Calculated properties

At the DFT-r2SCAN level, Co5MoTi6 (space group No. 71) shows a magnetisation of 0.22 T and a spin polarisation at Fermi level of 60 %.
According to DFT-r2SCAN, PuHgO4 (space group No. 14) has an energy above hull of 64 meV/atom, a cohesive energy of 4.38 eV/atom, a density of 8.51 g/cm³ and a formation energy with spin-orbit coupling of -1.937 eV/atom.
According to DFT-r2SCAN, the (001) surface of NdYbS3 (space group Cmcm) (ending in S over Yb and, on the other side, ending in NdS over S) has a mean surface energy of 0.84 J/m² and a mean tensile surface stress averaged over directions of -0.8 N/m.
At the DFT-r2SCAN level, Ni2NbP2 (space group No. 164) shows an interband ε2 (3 eV) of 16 and an interband ε2 (5 eV) of 9.1.
According to DFT-r2SCAN, Mg4FeRh5 (space group P4/mmm) has an energy of formation of -0.4 eV/atom.
At the r²SCAN+SOC level, CdS (space group P63mc) shows a undoped conductivity over relaxation time (900 K) of 0.00035 ×10¹⁸ per Ω m s.
According to DFT-HSE06, CoFeBaP2 (space group No. 119) has a computed band gap of 0.0 eV.
According to DFT-r2SCAN, barium calcium carbonate (space group No. 150) has a gap slope with pressure of 0.5 meV/GPa, a computed gap slope with log volume of -0.03 eV, a computed least direct gap slope with log volume of -0.09 eV and a hydrostatic bulk modulus of 63.5 GPa. Measurements on it find a bulk modulus of 60 GPa (alstonite, earlier experiment).
According to r²SCAN+rVV10, C8H24N2O4S (space group No. 137) has a gap slope with pressure of 148 meV/GPa, a computed gap slope with log volume of -2.92 eV, a computed least direct gap slope with log volume of -2.92 eV and a hydrostatic bulk modulus of 19.7 GPa.
At the DD-RSH-CAM level, HgBaNaSb (space group No. 216) shows a computed band gap of 1.2 eV.
At the DFT-r2SCAN level, Cd4OF6 (space group No. 137) shows a rms displacement along one axis at 0 K (Cd) of 0.038 Å, a rms displacement along one axis at 0 K (O) of 0.055 Å and a rms displacement along one axis at 0 K (F) of 0.064 Å.
At the DFT-r2SCAN level, magnesium gallium oxide (space group No. 8) shows an elastic constant (C44) of 87.0 GPa, an elastic constant (C55) of 83.9 GPa, an elastic constant (C66) of 108 GPa, an elastic constant (C15) of 25.2 GPa, an elastic constant (C25) of -30.2 GPa and an elastic constant (C35) of -3.5 GPa.
According to r²SCAN with HSE06 band edges, interstitial Ba in BaTiO3 (space group C2221) has an emission width at 300 K (hole capture at charge +1) of 0.62 eV.
According to DFT-r2SCAN, NbZr3Sb (space group No. 12) has a quadrupole coupling size (Sb) of 111 MHz and a highest NQR line (Sb) of 33.2 MHz.
According to DFT-r2SCAN, FeCe2RaS5 (space group No. 140) has a cohesive energy of 5.22 eV/atom and a density of 5.50 g/cm³.
According to DFT-r2SCAN, GaMn2Li (space group No. 225) has a largest atomic moment of 3.96 μB, a magnetisation of 0.00 T, a size of the spin polarisation at Fermi level of 0.00 % and a lead of parallel spins over the best other order of -169.4 meV per magnetic atom.